DFT results

HSE06 hybrid DFT gives LiPrSn (P63mc, No. 186) (remark: 4f levels left out) a calculated band gap Eg of 0.0 eV.

optB86b-vdW gives Sn (Pm-3m) (at 4 GPa) a calculated band gap Eg of 0.0 eV. In the lab, Sn (α (gray tin), Fd-3m) at ambient pressure shows a band gap of 0.0 eV (zero-gap).

HSE06@PBE gives the (001) surface of rock-salt CaO (Fm-3m) (14.5 Å film) a calculated band gap Eg of 4.3 eV. Measurements on bulk CaO (Fm-3m) find a band gap of 6.9 eV (direct, optical).

HSE06 hybrid DFT predicts that AlSi3C3N (C2221, No. 20) has a calculated band gap Eg of 2.4 eV.

r2SCAN+rVV10 gives LiCrSn2Se6 (P-31m, No. 162) a calculated band gap Eg of 1.0 eV.

HSE06 hybrid DFT predicts that NaNbS2 (P63/mmc, No. 194) has a calculated band gap Eg of 1.1 eV.

GGA-PBE predicts that GaAlN2 (R3m, No. 160) has a calculated band gap Eg of 2.7 eV.

HSE06@PBE predicts that ZnWO4 (P2/c, No. 13) has a calculated band gap Eg of 4.7 eV.

HSE06 hybrid DFT gives Li6Zn5O8 (P1, No. 1) a calculated band gap Eg of 3.7 eV.

GGA-PBEsol predicts that TiMoC (P3m1, No. 156) has a calculated band gap Eg of 0.0 eV.

HSE06 hybrid DFT predicts that Sr2BiSbO6 (P21/c, No. 14) has a calculated band gap Eg of 3.2 eV.

HSE06@PBE predicts that rock-salt CaTe (Fm-3m, No. 225) has a calculated band gap Eg of 2.3 eV. Experiment gives it an optical gap of 4.1 eV.

GGA-PBEsol gives SbB3N4 (P-43m) a calculated band gap Eg of 0.0 eV.

r2SCAN meta-GGA predicts that La2SiB7 (Cmmm, No. 65) has a calculated band gap Eg of 0.0 eV.

GW (G0W0 from PBE) gives LaYAl2O6 (R32, No. 155) a calculated band gap Eg of 6.9 eV.

HSE06 hybrid DFT gives Ni3Pb2S2 (R-3m) a calculated band gap Eg of 0.0 eV.